Computed values

Within HSE06, orthorhombic silver palladium rhodium oxide AgPdRhO4 [Imma, #74] is found to have a calculated least direct gap of 1.26 eV and a calculated band gap with spin-orbit coupling of 1.20 eV.

MgGeN2 [I-42d] was studied in vdW-DF, where its volume equals 12.6 Å³ per atom.

TiMo2 [I4/mmm] was studied in r2SCAN, where its states at the Fermi level per eV per atom of its element (Ti 3d) equals 0.79 and its states at the Fermi level per eV per atom of its element (Mo 4d) equals 0.46.

orthorhombic Cu2CdSiTe2Se2 [Fmm2, #42] was studied in r²SCAN+rVV10, where its calculated band gap equals 0.56 eV.

Within r2SCAN, tetragonal Mn4Co5Ga intermetallic [P4/mmm, #123] is found to have a shear modulus of 112 GPa and a Young's modulus of 280 GPa.

The 121Sb Mössbauer spectrum of Ti5AlSb3 [P63/mcm] was studied in r2SCAN, where its isomer shift against InSb (Sb) equals 1.91 mm/s, its quadrupole coupling (Sb) equals 3.56 mm/s, its field gradient Vzz (Sb) equals -8.11 ×10²¹ V/m² and its field gradient's asymmetry (Sb) equals 0.31.

Cu3IrO5 [P21/c] was studied in r2SCAN, where its formation energy equals -0.71 eV per atom.

Ba2TiSi2O8(100) [P4bm] covered by Bi3Se4(0001) [R-3m] was studied in r²SCAN+rVV10, where its shortest distance across equals 2.16 Å and its interface dipole equals 1.58 eV.

trigonal Mn2Co intermetallic [P-3m1, #164] was studied in PBEsol (remark: doubtful), where its lowest optical phonon at the zone centre (negative if imaginary) equals 196.6 cm⁻¹.

Within r²SCAN+U and HSE06, tetragonal strontium lanthanum molybdenum oxide SrLaMo2O8 [I-4, #82] is found to have a strongest infrared line of 671 cm-1, a strongest infrared line's intensity of 3092 km/mol, a total infrared intensity of 10798 km/mol and a highest polar longitudinal frequency of 885 cm-1.

Within PBEsol, orthorhombic magnesium cadmium oxide MgCd6O7 [Imm2, #44] is found to have an elastic Debye temperature of 236.9 K.

Within r²SCAN+rVV10 with HSE06 band edges, a bilayer with LaOBr on top of BiI3 is found to have an electron barrier from the lower sheet into the upper of 2.28 eV.

cubic CdPd2Cu intermetallic [Fm-3m, #225] (using the ZnPd2Cu cell parameters) was studied in HSE06 (remark: without LO-TO splitting), where its highest zone-center phonon frequency equals 235 cm⁻¹.

Within r2SCAN, rhombohedral SrY(BO3)2 [R-3, #148] is found to have a plasma frequency of 0.98 eV, a rms Fermi velocity of 0.92 ×10⁵ m/s, a resistivity times mean free path of 51.3 ×10⁻¹⁶ Ω m², a lowest plasma frequency of 0.57 eV, a highest plasma frequency of 1.13 eV and a resistivity times mean free path along best axis of 40.1 ×10⁻¹⁶ Ω m².

monoclinic Y2ScCu2AgO6 [C2, #5] was studied in r2SCAN, where its mean distance from Cu to its 2 nearest neighbours equals 1.835 Å and its mean distance from Ag to its 2 nearest neighbours equals 2.013 Å.

Within PET-MAD-S 1.6 (machine-learned potential), Ti6AlSiC4 [P-6m2] is found to have a volume of 12.4 Å³ per atom.

Within r2SCAN, the (13-3) surface of Hf3Ti3N5 [C2/m] is found to have a surface energy of 1.65 J/m².

SiO2 [I41/amd] (started as anatase) was studied in HSE06, where its calculated smallest direct gap equals 9.177 eV. In the lab, SiO2 (P42/mnm) shows an optical gap of 8.75 eV (single crystal, 290 K, optical absorption threshold).

rhombohedral magnesium cadmium telluride MgCdTe2 [R3m, #160] was studied in r²SCAN and r²SCAN+rVV10, where its largest Pockels coefficient equals 4.53 pm/V, its largest n3r equals 68.3 pm/V and its largest n3r over the permittivity along the field equals 7.86 pm/V.

Within MS0, monoclinic hafnium zirconium indium nitride HfZrInN [P2/c, #13] (superlattice, 2/2 stacking) (remark: doubtful: it includes the strain energy of another functional's geometry) is found to have a formation energy of -1.09 eV per atom.

tetragonal LaNiRhSbP [P4/nmm, #129] was studied in r2SCAN, where its electrons per atom (filled shells, P 3p) equals 3.5 and its band centre from the Fermi level (filled shells, P 3p) equals -4.17 eV.

Within LDA, a two-dimensional structure of triclinic CaSb2F12 [P-1, #2] (1 monolayer) is found to have a cleavage energy of 0.30 J/m².

Mg3HgB6O13 [Cmc21] was studied in r2SCAN, where its density equals 4.19 g/cm³, its energy above competing phases equals 24 meV/atom and its cohesive energy equals 6.00 eV/atom.

Within PBEsol+DMFT, cubic VNbFe4 intermetallic [F-43m, #216] is found to have a largest lasting moment of a d shell in the paramagnet of 0.848 μB, a largest instantaneous moment of a d shell of 2.091 μB and a mass enhancement of the quasiparticles of 2.085.